DFT results

At the r2SCAN+rVV10 level, C30H28CuN8O6S2 (#2) shows an electrons per atom (filled shells, N 2p) of 3.2, a band centre from the valence band top (filled shells, N 2p) of -5.34 eV, an electrons per atom (filled shells, H 1s) of 0.7, a band centre from the valence band top (filled shells, H 1s) of -6.07 eV, an electrons per atom (filled shells, S 3p) of 4.3 and a band centre from the valence band top (filled shells, S 3p) of -1.69 eV.

According to r2SCAN + SOC, holes in AlVO4 (#2) (remark: The holes are so heavy that they may hop rather than move in bands, which the calculation assumes) has a highest power factor over relaxation time (300 K) of 5.7 ×10¹⁰ W/(m K² s).

According to DFT-r2SCAN, InRuO4 (P2/c) has a bulk modulus of 188 GPa.

According to r2SCAN+D4, Ta4S (P4/nmm) has a net magnetic moment of 0.0 μB per atom.

According to r2SCAN with HSE06 band edges, the Pt vacancy in KPt2S3 (#166) (site 9e at 0.5 0 0) (remark: further charges may be stable) has a relaxation energy (electron capture at charge 0) of 0.92 eV, a mean phonon energy (electron capture at charge 0) of 20 meV, a lower bound on the Huang Rhys factor (electron capture at charge 0) of 47.2 and a classical barrier to nonradiative capture (electron capture at charge 0) of 0.01 eV.

According to DFT-r2SCAN, Ca2TiGeO6 (P4/mmm) has an elastic constant (C11) of 373 GPa, an elastic constant (C12) of 120 GPa, an elastic constant (C13) of 116 GPa, an elastic constant (C33) of 358 GPa, an elastic constant (C44) of 125 GPa and an elastic constant (C66) of 123 GPa.

According to DFT-r2SCAN, Ba3ZrO5 (#62) has a formation energy of -3.1 eV per atom.

At the DFT-r2SCAN level, Mn2AlC (#194) shows a resistivity times mean free path along worst axis of 27.9 ×10⁻¹⁶ Ω m².

According to DFT-r2SCAN, ScMg2Ge (#123) has a quadrupole coupling size (Mg) of 6.67 MHz, a highest NQR line (Mg) of 1.91 MHz, a field gradient Vzz (Ge) of 9.39 ×10²¹ V/m², a field gradient's asymmetry (Ge) of 0.00, a quadrupole coupling size (Ge) of 44.5 MHz and a highest NQR line (Ge) of 7.41 MHz.

At the DFT-r2SCAN level, ordered Ca2Mg0.5Zn0.5Ga (#166) shows a wavelength (dip in reflectance) of 610 nm and a reflectance (dip in reflectance) of 51 %.

According to r2SCAN+rVV10, NaPb2ScCl8 (#10) has a field gradient Vzz (Sc) of -0.53 ×10²¹ V/m², a field gradient's asymmetry (Sc) of 0.61, a quadrupole coupling size (Sc) of 2.84 MHz and a highest NQR line (Sc) of 0.585 MHz.

At the DFT-r2SCAN level, YPd9Ag2 (#123) shows a reflectance (450 nm) of 53 %, a reflectance (550 nm) of 56 %, a reflectance (633 nm) of 62 % and a reflectance (650 nm) of 63 %.

According to DFT-r2SCAN, RuAuZn2 (#123) has a states at Fermi level with spin-orbit coupling of 0.36 per eV per atom.

According to DFT-r2SCAN, TaNiAs2 (#62) has an electrons per atom (filled shells, Ta 5d) of 4.2, a band centre from the Fermi level (filled shells, Ta 5d) of -3.33 eV, an electrons per atom (filled shells, Ni 3d) of 8.9, a band centre from the Fermi level (filled shells, Ni 3d) of -2.39 eV, an electrons per atom (filled shells, As 4s) of 1.6 and a band centre from the Fermi level (filled shells, As 4s) of -12.13 eV.

According to r2SCAN with HSE06 band edges, Cl on F's site in Ba(PF6)F (P-1) (site 2i at 0.28 0.59 0.59) (remark: further charges may be stable) has a transition level above valence band (+2/+1) of 1.44 eV, a transition level below conduction band (+2/+1) of 7.24 eV, a transition level above valence band (+1/0) of 1.86 eV and a transition level below conduction band (+1/0) of 6.83 eV.

According to DFT-PBEsol, BaAg2Sn2 (I4/mmm) (+1.5% biaxial strain in the (100) plane) has a volume of 27 Å³ per atom. In experiments on unstrained BaAg2Sn2 (I4/mmm), the volume is 26.26 Å³/atom (diffraction).

According to r2SCAN+rVV10 shifted to the HSE06 gap, Bi4As2Se3 (#164) has a refractive index at 589 nm (across c) of 5.93 and a refractive index at 589 nm (along c) of 7.82.

According to DFT-HSE06, AuZnGe (F-43m) has a lowest optical phonon at the zone centre (negative if imaginary) of 130.9 cm⁻¹.

According to DFT-HSE06, ordered In1.5Ga0.5O3 (#148) has a volume of 12 Å³ per atom.

According to DFT-r2SCAN, Zr3V4Fe2 (P-1) has a shear modulus of 46.7 GPa, a Young's modulus of 124 GPa, a Poisson ratio of 0.33, a density of 6.79 g/cm³, a hydrostatic bulk modulus of 120 GPa and a universal anisotropy index of 0.43.

At the DFT-r2SCAN level, Ta2TiVC4 (#25) shows a density of states within about 0.2 eV of the Fermi level of 0.749 states/eV per atom.

According to AFQMC, ordered CaSe0.5Te0.5 (#187) has a cohesive energy of 4.003 eV/atom.

According to HSE06 + SOC, electrons in orthorhombic AgTaO3 (Cmcm) has a Seebeck coefficient at 300 K (doping 1e+18 per cm³) of -510 μV/K, a Seebeck coefficient at 300 K (doping 1e+19 per cm³) of -319 μV/K, a Seebeck coefficient at 300 K (doping 1e+20 per cm³) of -168 μV/K and a Seebeck coefficient at 300 K (doping 1e+21 per cm³) of -65 μV/K.

At the SCAN+rVV10 level, Ti3Pt2NiSi3 (#9) (remark: doubtful: it includes the strain energy of another functional's geometry) shows a formation energy of -1.1 eV per atom.

At the DFT-r2SCAN level, BaEr2S4 (#62) shows a mean Bader basin volume (Ba) of 25.7 Å³, a mean Bader basin volume (Er) of 15.0 Å³ and a mean Bader basin volume (S) of 30.2 Å³.

According to DFT-r2SCAN, LaPd2Sb2 (#129) has a states at the Fermi level per eV per atom of its element (La 5d) of 0.43, a states at the Fermi level per eV per atom of its element (La 4f) of 0.097, a states at the Fermi level per eV per atom of its element (Pd 4d) of 0.22, a states at the Fermi level per eV per atom of its element (Sb 5s) of 0.028 and a states at the Fermi level per eV per atom of its element (Sb 5p) of 0.31.

According to DFT-r2SCAN, MgPd14Pt (#123) has a shear modulus of 57 GPa and a Young's modulus of 155 GPa.

According to DFT-r2SCAN, Sr3MgIr8 (#160) has a reflectance (450 nm) of 66 %, a reflectance (550 nm) of 70 %, a reflectance (633 nm) of 71 % and a reflectance (650 nm) of 71 %.

At the r2SCAN+rVV10 level, AuPaI6 (#2) shows a field gradient Vzz (Pa) of 22.9 ×10²¹ V/m² and a field gradient's asymmetry (Pa) of 0.30.

According to r2SCAN+U, Co3ZrO5 (#14) has a density of 5.90 g/cm³ and an energy above competing phases of 42 meV/atom.

At the SevenNet-0 (machine-learned potential) level, the neutral Li vacancy in RbLiSe (#129) (24-atom cell, from the pure elements) shows a formation energy of 2.2 eV.

At the r2SCAN+rVV10 level, monolayer GaSe contacted by VSe2 shows a unrelaxed work of separation of 0.247 J/m², a spacing of 3.522 Å, a work function of the contact of 5.224 eV and a change of vacuum level on adding the sheet of -0.159 eV.